r2SCAN predicts that BaScLiSSe2 [Cmcm] (-1% equibiaxial strain in (100)) has a unit-cell edge length a of 4.119 Å, a unit-cell edge length b of 13.63 Å, a lattice constant c of 9.919 Å, a D_calc of 4.524 g/cm^3, a nearest-neighbor distance averaged over all atoms of 2.571 Å and a minimum distance from S to its nearest neighbors of 2.359 Å.
PBEsol predicts that LaYScAlO6 [R3] has a unit-cell edge length a of 5.509 Å, a lattice constant c of 13.28 Å, a D_calc of 5.649 g/cm^3, a nearest-neighbor distance averaged over all atoms of 2.005 Å, a minimum distance from Al to its nearest neighbors of 1.906 Å and a longest Al–X distance (X = first-shell neighbor) of 1.924 Å.
r2SCAN predicts that BaGeAs2O8 [C2/m] (+1.6% equibiaxial strain in (001)) has a unit-cell edge length a of 8.236 Å, a unit-cell edge length b of 5.423 Å, a lattice constant c of 7.743 Å, a D_calc of 4.700 g/cm^3, a nearest-neighbor distance averaged over all atoms of 1.799 Å and a minimum distance from As to its nearest neighbors of 1.669 Å.
r2SCAN gives an In atom occupying a Ti lattice site (6-fold site) in Ti2Ni [Fd-3m] (1/16 substitution) a unit-cell edge length a of 11.30 Å, a ⟨d_NN⟩ (dopant site, 6-fold coordination) of 2.605 Å and an atomic volume change ΔΩ/Ω_0 of 1.468 %.
As measured, unstrained Sc2Se3 (Sc2S3 type, orthorhombic, Fddd) has a density of 4.55 g/cm³ (298 K). HSE06 gives Sc2Se3 [Pnma] (+1.5% equibiaxial strain in (001)) a unit-cell edge length a of 10.71 Å, a unit-cell edge length b of 3.829 Å, a lattice constant c of 10.45 Å, a D_calc of 5.066 g/cm^3, a nearest-neighbor distance averaged over all atoms of 2.756 Å and a minimum distance from Se to its nearest neighbors of 2.749 Å.
r2SCAN gives YScCu2O2Se2 [P4mm] a unit-cell edge length a of 3.781 Å, a lattice constant c of 8.740 Å, a D_calc of 5.992 g/cm^3, a nearest-neighbor distance averaged over all atoms of 2.315 Å and an average distance d_avg from Se to the 4 nearest atoms of 2.503 Å.
r2SCAN predicts that Cu substituting for Ni (site 3 of 4) in Sc2Ni9Ga [P4/mmm] (1 in 36) has a unit-cell edge length a of 3.655 Å, a lattice constant c of 10.75 Å, a ⟨d_NN⟩ (dopant site, 12-fold coordination) of 2.610 Å and an atomic volume change ΔΩ/Ω_0 of 0.205 %.
PBEsol gives ZrCrNi4 [F-43m] (remark: not the ground state) a unit-cell edge length a of 6.702 Å.
PBEsol predicts that MgLa3Y2 [P4/mmm] (+1.5% uniaxial strain along [110]) has a unit-cell edge length a of 3.683 Å, a lattice constant c of 14.18 Å, a D_calc of 5.340 g/cm^3, a nearest-neighbor distance averaged over all atoms of 3.468 Å, a minimum distance from Mg to its nearest neighbors of 3.388 Å and a longest Mg–X distance (X = first-shell neighbor) of 3.683 Å.
r2SCAN gives S substituting for As (site 2 of 2) in TaNb3As2P2 [C2] (1 in 8) a unit-cell edge length a of 4.788 Å, a unit-cell edge length b of 11.58 Å, a lattice constant c of 4.788 Å, a ⟨d_NN⟩ (dopant site, 6-fold coordination) of 2.568 Å and an atomic volume change ΔΩ/Ω_0 of -0.744 %.
Measurements on Hf2Cu (I4/mmm) find a = 3.17, c = 11.133 Å (X-ray powder diffraction). vdW-DF-cx gives MoSi2-type Hf2Cu a unit-cell edge length a of 3.141 Å and a lattice constant c of 11.010 Å.
HSE06 gives a Fe atom occupying a Cd lattice site in CdP2 [Pna2_1] (1/8 substitution) a unit-cell edge length a of 9.880 Å, a unit-cell edge length b of 5.407 Å, a lattice constant c of 5.180 Å, a ⟨d_NN⟩ (dopant site, 4-fold coordination) of 2.472 Å and an atomic volume change ΔΩ/Ω_0 of -1.733 %.
r2SCAN predicts that a Cr atom occupying a Ti lattice site (15-fold site) in Mn5Si3-type Ti5Si3 (1/20 substitution) has a unit-cell edge length a of 7.439 Å, a lattice constant c of 5.112 Å, a ⟨d_NN⟩ (dopant site, 15-fold coordination) of 2.978 Å and an atomic volume change ΔΩ/Ω_0 of -0.417 %.
Experimentally, SrS (NaCl type, Fm-3m) has a density of 3.7 g/cm³. HSE06 predicts that SrS [Pm-3m] has a unit-cell edge length a of 3.645 Å, a D_calc of 4.104 g/cm^3, a nearest-neighbor distance averaged over all atoms of 3.157 Å, a minimum distance from Sr to its nearest neighbors of 3.157 Å and a longest Sr–X distance (X = first-shell neighbor) of 3.157 Å.
r2SCAN gives an Al atom occupying a Zn lattice site in VMnRuZn [F-43m] (1/8 substitution) (remark: doubtful) a unit-cell edge length a of 5.975 Å, a ⟨d_NN⟩ (dopant site, 8-fold coordination) of 2.576 Å and an atomic volume change ΔΩ/Ω_0 of -0.067 %.
r2SCAN gives a Cu atom occupying a Ni lattice site in HfNbNiGe2 [C2/m] (1/6 substitution) a unit-cell edge length a of 9.698 Å, a unit-cell edge length b of 3.884 Å, a lattice constant c of 9.486 Å, a ⟨d_NN⟩ (dopant site, 4-fold coordination) of 2.386 Å and an atomic volume change ΔΩ/Ω_0 of 0.354 %.